Computed values

crystal; space group; functional; remark; net magnetization [Bohr magnetons per atom]; measured
LiHfS2; No. 160; DFT-r2SCAN; -; 0.0; -
LiFePO4; Pnma; DFT-r2SCAN; in its own antiferromagnetic order; 0.0; saturation moment per atom 0.6286 μB (orthorhombic olivine, single crystal, in a saturating field, 5 K, pulsed-field magnetization)
Li2CuBr4; No. 12; r2SCAN+U; -; 0.0; -
CrSnS2; No. 8; r2SCAN+rVV10; -; 0.0; -
Pb2US4; No. 55; r2SCAN+rVV10; -; 0.3; -
Sc2TiInO; P4/mmm; DFT (LDA); -; 0.0; -
Ti2Co3Ga; P-3m1; DFT-r2SCAN; -; 0.3; -
wurtzite ZnS; -; r2SCAN+rVV10; -; 0.0; -
TiGeF6; No. 148; DFT-r2SCAN; -; 0.0; -
Fe2MnGa; No. 139; DFT-r2SCAN; -; 2.3; -
YPd2O4; I41/a; DFT-r2SCAN; -; 0.0; -
Sr3CuRhO6; C2/c; DFT-r2SCAN; -; 0.0; -
alpha-Na2UO4; -; r2SCAN+rVV10; -; 0.0; -
Sc3Cr2Mn7; C2; DFT-r2SCAN; -; 0.0; -
AgAl4Se7; Pmn21; r2SCAN+rVV10; -; 0.1; -
La6IrIn2; No. 189; DFT-r2SCAN; -; 0.1; -